Computed values

At the r2SCAN level, NiRh3Si8 (Pm-3m) shows a coefficient of linear expansion at 300 K averaged over the three principal axes of 7.991 ppm/°C, an average Grüneisen parameter at 300 K of 1.630, a Cp (300 K) of 265.3 J/(mol K) and a standard entropy at 298.15 K of 285.1 J/(mol K). According to r2SCAN, nickel aluminum silicide (Ni2AlSi) (P6_3/mmc) has a ΔE_hull of 0.0 meV atom⁻¹, an E_coh per atom of 4.98 eV atom⁻¹, a DOS(EF) of 0.27 per eV per atom, a bare Sommerfeld coefficient of 2.52 mJ/(mol K²) and a theoretical density of 5.97 g cm⁻³. At the r2SCAN+rVV10 level, magnesium manganese telluride (Mg3MnTe4) (Pmn2_1) shows a Cv (T = 50 K) of 78.4 J/(mol K), a Cv (T = 100 K) of 133.6 J/(mol K), a Cv (T = 200 K) of 176.8 J/(mol K), a Cv (T = 298 K) of 188.8 J/(mol K), a Cv (T = 600 K) of 196.8 J/(mol K) and a Cv (T = 1000 K) of 198.4 J/(mol K). According to r2SCAN+rVV10, amorphous Hf60Al20Zr14Si6 oxynitride with 49% N (remark: a learned potential made the glass) has a vibrational entropy (300 K) of 2.24 k_B per atom and a zero-point energy of 74.3 meV atom⁻¹. At the r2SCAN level, scheelite-type KTcO4 (I41/a) shows a Cv (T = 50 K) of 37.8 J/(mol K), a Cv (T = 100 K) of 68.4 J/(mol K), a Cv (T = 200 K) of 98.4 J/(mol K), a Cv (T = 298 K) of 114.0 J/(mol K), a Cv (T = 600 K) of 136.2 J/(mol K) and a Cv (T = 1000 K) of 144.0 J/(mol K). Experiment gives it a heat capacity of 123.3 J/(mol K) (298.15 K, low-temperature calorimetry). According to r2SCAN, NbFeRuGa intermetallic (F-43m) has a Cv (T = 50 K) of 14.4 J/(mol K), a Cv (T = 100 K) of 52.8 J/(mol K), a Cv (T = 200 K) of 83.6 J/(mol K), a Cv (T = 298 K) of 92.0 J/(mol K), a Cv (T = 600 K) of 97.6 J/(mol K) and a Cv (T = 1000 K) of 99.2 J/(mol K). At the PBEsol+DMFT level, Ta2Nb2C3 (C2/m) shows a linear specific heat coefficient γ of 6.580 mJ/(mol K²). At the r2SCAN, quasi-harmonic to first order, at constant pressure, with the electrons' part, if any level, chalcopyrite BeSiP2 shows a r2SCAN isobaric heat capacity at 300 K of 75.2 J/(mol K). At the PBEsol+DMFT level, ScTiCu4Al2 intermetallic (I4_1/amd) shows a linear specific heat coefficient γ of 6.480 mJ/(mol K²). According to r2SCAN, gadolinium rhodium boride (Gd2Rh5B4) (Fmmm) has a ΔE_hull of 0.0 meV atom⁻¹, an E_coh per atom of 6.22 eV atom⁻¹, a DOS(EF) of 0.28 per eV per atom, a bare Sommerfeld coefficient of 7.2 mJ/(mol K²) and a theoretical density of 9.67 g cm⁻³. According to r2SCAN, SrGeV2O8 (C2/c) has a vib. entropy (50 K) of 16 J/(mol K), a vib. entropy (100 K) of 58 J/(mol K), a vib. entropy (200 K) of 149 J/(mol K), a vib. entropy (298 K) of 226 J/(mol K), a vib. entropy (600 K) of 397 J/(mol K) and a vib. entropy (1000 K) of 541 J/(mol K). According to r2SCAN, YAu intermetallic (Cmcm) has a ΔE_hull of 0.0 meV atom⁻¹, an E_coh per atom of 4.73 eV atom⁻¹, a DOS(EF) of 0.71 per eV per atom, a bare Sommerfeld coefficient of 3.36 mJ/(mol K²), a theoretical density of 9.98 g cm⁻³ and a formation energy with SOC of -1.000 eV atom⁻¹. According to PBEsol+DMFT at 600 K with a fixed double counting, chromium carbide (Cr2C) (Pbcn) (double counting: fixed, bands: pbesol, kelvin: 600) has a percentage of magnetic-ion-derived states at the poorer edge of the DMFT gap Eg, reported as 0 if Eg is zero or set by a wide band of 0.00 % and an electronic heat capacity coefficient by DMFT of 7.08 mJ/(mol K²). According to r2SCAN, Cu5ZnGa2 intermetallic (I4/mmm) has a ΔE_hull of 35 meV atom⁻¹, an E_coh per atom of 3.41 eV atom⁻¹, a DOS(EF) of 0.26 per eV per atom, a bare Sommerfeld coefficient of 4.96 mJ/(mol K²) and a theoretical density of 8.71 g cm⁻³. At the PBEsol+DMFT level, aluminum cobalt phosphide (AlCo6P4) (P-6m2) shows a linear specific heat coefficient γ of 24.35 mJ/(mol K²). At the PBEsol+DMFT level, AlRu intermetallic (P4/mmm) shows a linear specific heat coefficient γ of 4.720 mJ/(mol K²). According to r2SCAN+rVV10, gold hafnium telluride (Au2HfTe3) (P2_1/m) has a ΔE_hull of 66 meV atom⁻¹, an E_coh per atom of 4.09 eV atom⁻¹, a DOS(EF) of 0.12 per eV per atom, a bare Sommerfeld coefficient of 1.62 mJ/(mol K²), a theoretical density of 9.69 g cm⁻³ and a formation energy with SOC of -0.450 eV atom⁻¹. According to r2SCAN, yttrium gold tin silicide (Y3Au4Sn2Si2) (Immm) has a ΔE_hull of 39 meV atom⁻¹, an E_coh per atom of 4.57 eV atom⁻¹, a DOS(EF) of 0.26 per eV per atom, a bare Sommerfeld coefficient of 6.8 mJ/(mol K²), a theoretical density of 9.63 g cm⁻³ and a formation energy with SOC of -0.782 eV atom⁻¹. According to r2SCAN, FePd5Cu6 intermetallic (Immm) has a ΔE_hull of 62 meV atom⁻¹, an E_coh per atom of 4.12 eV atom⁻¹, a DOS(EF) of 0.50 per eV per atom, a bare Sommerfeld coefficient of 14.3 mJ/(mol K²) and a theoretical density of 10.23 g cm⁻³. At the r2SCAN level, MgHfIr2 intermetallic (P4/mmm) shows a ΔE_hull of 35 meV atom⁻¹, an E_coh per atom of 6.45 eV atom⁻¹, a DOS(EF) of 0.21 per eV per atom, a bare Sommerfeld coefficient of 2.00 mJ/(mol K²), a theoretical density of 15.15 g cm⁻³ and a formation energy with SOC of -0.864 eV atom⁻¹. At the r2SCAN+rVV10 level, amorphous Ti90Si10 oxide (remark: a learned potential made the glass) shows a vibrational entropy (300 K) of 2.01 k_B per atom and a zero-point energy of 77.8 meV atom⁻¹. At the PBEsol+DMFT level, MoOBr2 (C2/m) (pressure: 6 GPa) shows a linear specific heat coefficient γ of 4.584 mJ/(mol K²). At the r2SCAN+rVV10 level, calcium tin telluride (CaSn5Te6) (C2/m) shows a Cv (T = 50 K) of 190 J/(mol K), a Cv (T = 100 K) of 262 J/(mol K), a Cv (T = 200 K) of 289 J/(mol K), a Cv (T = 298 K) of 294 J/(mol K), a Cv (T = 600 K) of 298 J/(mol K) and a Cv (T = 1000 K) of 299 J/(mol K). According to PBEsol+DMFT, L12 PtPd3 (biaxially strained by -3% in the (001) plane) has a linear specific heat coefficient γ of 16.804 mJ/(mol K²).